Crystal & Space group & System & experimental value & Method & Remark & Result \\
\hline
P4/nmm SrHCl(001) on Fd-3m Ge(110), fit 4 & - & - & - & r2SCAN+rVV10 & - & work of separation 0.290 J/m²; shortest distance across 2.79 Å; interface dipole -0.287 eV \\
antifluorite Li2Se & Fm-3m & - & - & HSEsol & - & computed band gap 3.69 eV \\
RbLiCoCl4 & P21/m & - & - & r2SCAN+U+rVV10 shifted to the HSE06 gap & - & refractive index at 589 nm (along b) 1.68; refractive index at 589 nm (at 13° from a) 1.70; refractive index at 589 nm (at 26° from c) 1.70 \\
α-Zr & P63/mmc & - & - & r²SCAN & - & absorption of a small sphere in water (400 to 700 nm) 11 μm²/μm³; absorption of a small sphere in water (700 to 1350 nm) 3.6 μm²/μm³ \\
AgAlO2 & Pna21 & -3.6% biaxial strain in the (001) plane, other dimensions held & unstrained AgAlO2 (Pna21): band gap = 2.95 eV (powder) & PBEsol+D3(BJ) & - & computed band gap 0.84 eV \\
C5H4LiNO3S & P-1 & - & - & r2SCAN+rVV10 & - & shear modulus 7.8 GPa; Young's modulus 20.8 GPa; Poisson ratio 0.33; density 1.74 g/cm³; hydrostatic bulk modulus 18.8 GPa; universal anisotropy index 2.3 \\
Sr4V3O10 & I4/mmm & - & - & r²SCAN & - & net moment 0.18 μB per atom \\
FeNF2 & C2/m & (100) facet, top layer N, then N, from the bulk band edges & - & HSE & - & surface electron affinity 2.54 eV \\
NaSn(HPO4)F & Pnma & - & - & r2SCAN+rVV10 & - & energy above hull 0.0 meV/atom; cohesive energy 4.69 eV/atom; density 3.74 g/cm³; formation energy with spin-orbit coupling -2.158 eV/atom \\
Sc4Mg3Ag2 & C2/m & - & - & r²SCAN & - & electrons per atom (filled shells, Sc 3d) 2.0; band centre from the Fermi level (filled shells, Sc 3d) -1.01 eV; electrons per atom (filled shells, Ag 4d) 9.8; band centre from the Fermi level (filled shells, Ag 4d) -5.25 eV \\
HfZrAu2Ga2 & P-6m2 & - & - & r²SCAN & - & interband ε2 (3 eV) 15; interband ε2 (5 eV) 9.6 \\
Ta3Al2C & P4132 & (110) facet & - & r²SCAN & - & surface energy 2.51 J/m² \\
RbTlCaF4 & I4mm & - & - & r²SCAN & - & mean Bader basin volume (Rb) 26.1 Å³; mean Bader basin volume (Tl) 31.4 Å³; mean Bader basin volume (Ca) 11.1 Å³; mean Bader basin volume (F) 16.6 Å³ \\
Mn3AlTe6 & Pm & - & - & HSE & - & computed band gap 0.00 eV \\
VMo2SiC4 & P3m1 & - & - & r²SCAN & - & resistivity from phonons at 300 K (in the basal plane) 47.12 μΩ cm; resistivity from phonons at 300 K (along c) 323.1 μΩ cm; electron-phonon coupling constant λ 0.637; electrons' mean free path at 300 K 4.154 nm \\
Ca2Ti2SnO8 & C2/m & - & - & rigid-ion Morse (force field) & - & bulk modulus 125 GPa \\
ScZrS & P4/nmm & - & - & GGA-PBEsol & - & density of states within about 0.2 eV of the Fermi level 0.669 states/eV per atom; shear modulus (Hill average) 42.87 GPa; Young's modulus (Hill average) 110.1 GPa; elastic constant C11 150.2 GPa; elastic constant C12 98.61 GPa; elastic constant C13 61.33 GPa \\
Ni(111) on an Al2O3(01−12) (corundum structure) substrate & - & - & Ni on Al2O3: work of adhesion = 0.435 J/m² (polycrystal, solid metal, sintered at 1000 C in H2) & r2SCAN+rVV10 & this method failed a lab check: a work of adhesion's change between two substrates & work of separation 1.58 J/m²; work of adhesion (at most twice the metal's surface energy) 1.58 J/m²; contact angle 111 degrees \\
Sc3IrC4 & Immm & - & - & r²SCAN & metallic, and in good metals electrons carry most of the heat & bulk over shear modulus 1.62; longitudinal sound speed 7.41 km/s; transverse sound speed 4.32 km/s; mean sound speed 4.79 km/s; Debye temperature 629 K; minimum lattice thermal conductivity 1.7 W/(m K) \\
Y2AgIn & P4/mmm & - & - & r²SCAN & - & elastic constant (C11) 94.0 GPa; elastic constant (C12) 48.8 GPa; elastic constant (C13) 54.8 GPa; elastic constant (C33) 101 GPa; elastic constant (C44) 42.6 GPa; elastic constant (C66) 39.8 GPa \\
Ca2YMgS4 & P2/m & - & - & r²SCAN & - & unscreened plasma energy of free electrons 3.52 eV; least unscreened plasma energy over polarisations 3.17 eV; lowest plasmon 1.69 eV; width of clear window above plasmon 2.48 eV; sunlight absorbed by an opaque piece 68 %; daylight through a 10 nm film 92 % \\
Cd2Zn2TeSe3 & C2 & (11-1) facet, top layer Te, then CdZn, from the bulk band edges & - & HSE & - & surface ionization energy 6.08 eV \\
MgP2 & Cmce & at 300 K & - & r²SCAN & - & median free path (heat carriers) 26 nm; median speed (heat carriers) 3.8 km/s; median lifetime (heat carriers) 6.6 ps \\
CaLaAsSe & R3m & at 300 K & - & r2SCAN+rVV10 & - & frequency below which heat is carried (50%) 66 cm-1; frequency below which heat is carried (90%) 122 cm-1 \\
TiPd6Au2 & Fmmm & - & - & r²SCAN & - & absorption of a small sphere in water (400 to 700 nm) 12 μm²/μm³; absorption of a small sphere in water (700 to 1350 nm) 3.7 μm²/μm³ \\
C14H24Br3CoN4 & P-1 & - & - & r2SCAN+rVV10 & - & nearest neighbours (H–C) 1.09 Å; nearest neighbours (N–C) 1.29 Å; nearest neighbours (N–Co) 1.91 Å; nearest neighbours (Co–Br) 2.39 Å; nearest neighbours (H–Br) 2.70 Å \\
NbMoB3 & Cmcm & - & - & r²SCAN & - & field gradient Vzz (Nb) 4.02 ×10²¹ V/m²; field gradient's asymmetry (Nb) 0.13; quadrupole coupling size (Nb) 31.1 MHz; highest NQR line (Nb) 5.17 MHz; field gradient Vzz (Mo) 4.16 ×10²¹ V/m²; field gradient's asymmetry (Mo) 0.74 \\
Zn3Ga2Al3 & Immm & - & - & r²SCAN & - & shear modulus 18.2 GPa; Young's modulus 50.9 GPa; Poisson ratio 0.40; density 5.47 g/cm³; hydrostatic bulk modulus 81.3 GPa; universal anisotropy index 1.4 \\
double perovskite Pb2MgTeO6 & Fm-3m & - & - & HSE & - & electronic permittivity 4.88; refractive index 2.21; birefringence 0.000; reflectance below the gap 0.142; electronic polarisability 17.1 Å³ per formula unit \\
MoO2 & Pbcn & - & MoO2 (P21/c): volume = 10.83 Å³/atom (diffraction) & r2SCAN+U & - & volume 11.5 Å³ per atom \\
alpha-KYW2O8 & - & free carriers (electrons) & - & HSE06 + SOC & - & Seebeck coefficient at 600 K (doping 1e+18 per cm³) -774 μV/K; Seebeck coefficient at 600 K (doping 1e+19 per cm³) -575 μV/K; Seebeck coefficient at 600 K (doping 1e+20 per cm³) -377 μV/K; Seebeck coefficient at 600 K (doping 1e+21 per cm³) -179 μV/K \\
SnO & I4/m & - & SnO (P4/nmm): refractive index = 2.78 (at 589 nm) & r2SCAN+rVV10 shifted to the HSE06 gap & - & refractive index at long wavelengths 2.41; electronic permittivity 5.83; refractive index at 589 nm 2.62; birefringence at long wavelengths 0.208; birefringence at 589 nm 0.430; onset of direct absorption at 1 per μm 1.86 eV \\